Calculated properties

| formula | space group | system | method | remark | result | experiment |
|---|---|---|---|---|---|---|
| Cl7 Cs1 Ti2 | P2_1/m, No. 11 | - | r2SCAN+U+rVV10 | - | compression modulus 17 GPa | - |
| Sc2O3 | P63/mmc | on the lattice of Ga2O3 | GGA-PBEsol | - | Voigt–Reuss–Hill shear modulus 65.71 GPa; E_VRH 184.7 GPa; elastic modulus C11 489.1 GPa; elastic modulus C12 410.6 GPa; elastic modulus C13 196.0 GPa | unstrained Sc2O3 (Ia-3): shear modulus = 90.52 GPa (sonic resonance); unstrained Sc2O3 (cubic, Ia-3): Young's modulus = 220 GPa (293 K) |
| Ni(IO3)2·2H2O | Pbca, No. 61 | - | HSE | - | calculated E_gap 3.8 eV | - |
| Ca1 Cd1 Nb4 O12 | C2/m, No. 12 | - | HSE | - | smallest first-neighbour distance of niobium 1.960 Å; maximum distance from Nb to its first-shell neighbors 1.991 Å | - |
| SrGaSn3 | I4mm | - | rev-vdW-DF2 | doubtful: this method may have relaxed the cell to another structure than the given one | DOS near E_F (about ±0.2 eV) 0.471 states/eV per atom | - |
| In2 La1 Rh4 Y1 | P-6m2, No. 187 | - | r²SCAN | - | number of electrons in occupied 4d states per Rh atom 8.5; occupied Rh 4d band centre relative to E_F -1.96 eV; number of electrons in occupied 5s states per In atom 1.2; occupied In 5s band centre relative to E_F -6.05 eV; number of electrons in occupied 5p states per In atom 1.9; occupied In 5p band centre relative to E_F -2.89 eV | - |
| (010)-oriented O7 P2 Sb1 surface | P2_1/c, No. 14 | - | r²SCAN | - | VBM depth below vacuum 8.6 eV | - |
| Nb1 O6 Pu1 Sr1 | P-31c, No. 163 | - | r²SCAN | - | Nb–O nearest-neighbor distance 2.00 Å; Pu–O nearest-neighbor distance 2.13 Å; Sr–O nearest-neighbor distance 2.57 Å | - |
| Zr3Mo4Ge2Si2 | Immm | - | r²SCAN | - | compression modulus 179 GPa | - |
| N3SO2F | Cc | - | r2SCAN+rVV10 shifted to the HSE06 gap | - | direct absorption edge (α = 1 μm⁻¹) 6.15 eV; calculated absorption edge offset above E_g 0.08 eV; direct absorption edge (α = 10 μm⁻¹) 6.82 eV; absorption coefficient at 589 nm from direct transitions 0.00 per μm; η_max of an ideal 0.5 μm thick solar cell (direct transitions only) 0.0 % | - |
| chloromenite (Cu9O2(SeO3)4Cl6) | - | - | r²SCAN | - | mass density 4.16 g/cm3 | - |
| Fe1 Mn1 Nb4 Ta4 | Cmmm, No. 65 | +0.8% [010] uniaxial strain | MACE-MPA-0 (machine-learned potential) | - | strain energy 0.698 meV per atom; uniaxial tensile stress (negative in compression) 1.682 GPa | - |
| Hf3 Zn1 | Pm-3m, No. 221 | - | r²SCAN | - | mean Bader atomic volume of hafnium 19.4 Å3; mean Bader atomic volume of zinc 20.8 Å3 | - |
| MnPd8 | I4/mmm | (100) surface, 8.2 Å film | GGA-PBEsol | - | mean nearest-neighbour distance 2.666 Å; height difference between the highest and lowest nuclei in the film 6.717 Å; shortest interatomic distance 2.639 Å | - |
| VO | Pmmn | (010) surface | the study of adsorption in HSE06+D4 (starting from r2SCAN's structures) | - | E_ads of OH (HSE06+D4) -1.13 eV | - |
| Au1 Cu1 In1 Pt1 | I-4m2, No. 119 | - | r²SCAN | - | reflectance at 450 nm 51 %; reflectance at 550 nm 49 %; reflectance at 633 nm 59 %; reflectance at 650 nm 62 % | - |